DFT results

Formula  Symmetry  Case  Theory  Volume per atom [Å³/atom]  experiment
CaLaGaO4  Cmc21, #36  -  r²SCAN  12.8  CaLaGaO4 (Pna21): volume 15.49 Å³/atom (diffraction)
wurtzite CdS  -  under an applied pressure of 4 GPa  PBEsol  23.4  CdS (P63mc) at ambient pressure: volume 25.12 Å³/atom (diffraction)
α-ZrSi  Pnma, #62  -  LDA  16.9  volume 17.41 Å³/atom (diffraction)
ordered Ta0.5Nb0.5Re  Fm-3m, #225  -  r²SCAN  16.2  -
Mg2Cd  Cmcm  -  RPBE  22.1  -
CaPoF6  P1, #1  -  r²SCAN  15.0  -
LaAlSi  I41md  -  r²SCAN  23.0  -
Ag  Fm-3m, #225  ε_biax = +1.5% in the (001) plane  EAM (force field)  17.2  unstrained Ag (Fm-3m): volume 16.87 Å³/atom (diffraction)
Ag3RuO4  P-1, #2  -  r²SCAN  13.5  Ag3RuO4 (P4122): volume 13.28 Å³/atom (293 K, diffraction)
Li3Fe2GaO6  P-3m1  -  r2SCAN+U  9.0  -
Sr2SbH2  I4/mmm  -  PBEsol  21.8  -
BiNbS2  P63/mmc, #194  -  PBEsol  21.2  -
NaLi2As  P63/mmc, #194  -  r²SCAN  20.3  -
cubic CdF2  -  -  LDA  12.3  volume 13.03 Å³/atom (diffraction)
Li5CuSn2  I-42d, #122  -  r²SCAN  16.5  -
Zr2PtZn  P4mm, #99  -  PBEsol  18.1  -
Ni  Fm-3m  no spin  r²SCAN  10.4  Ni (Fm-3m): volume 10.94 Å³/atom (diffraction)
TlTaB2O6  Pmn21, #31  -  HSE06  14.2  -
KCu4Te3Se  R-3m, #166  -  r²SCAN  27.9  -
GaBAs2  P-4m2, #115  -  MS2  17.9  -
ZrTc2  I4/mmm, #139  -  r²SCAN  16.6  ZrTc2 (P63/mmc): volume 17.01 Å³/atom (diffraction)
LiPGeO4  I-4, #82  -  PET-MAD-S 1.6 (machine-learned potential)  13.5  -
KBeF3  Pnma, #62  -  r2SCAN+rVV10  13.9  -
CaZn2As2  P-3m1  -  r²SCAN  20.8  volume 21.03 Å³/atom (diffraction)
ZB GaAs  -  +1.2% strain applied along the [110] axis  PBEsol  23.2  unstrained GaAs (F-43m): volume 22.59 Å³/atom (diffraction)
B4 ZnO  -  under an applied pressure of 8 GPa  Tersoff (force field)  11.2  ZnO (P63mc) at ambient pressure: volume 11.90 Å³/atom (298 K, diffraction)
Sc4NiSi5  Pmmn  -  r²SCAN  16.8  -
CdPb3Sn2S6  Pm  -  PBE  25.6  -
BaSn  Cmcm, #63  -  PET-OMAD-S (machine-learned potential)  38.2  volume 38.53 Å³/atom (diffraction)
ZnBe2N2  Amm2, #38  -  HSE06  8.8  -
AlSeCl  Pmn21, #31  -  r2SCAN+rVV10  25.8  -
Lu5HfCu6Si6  P-31m  no spin  r²SCAN  17.0  -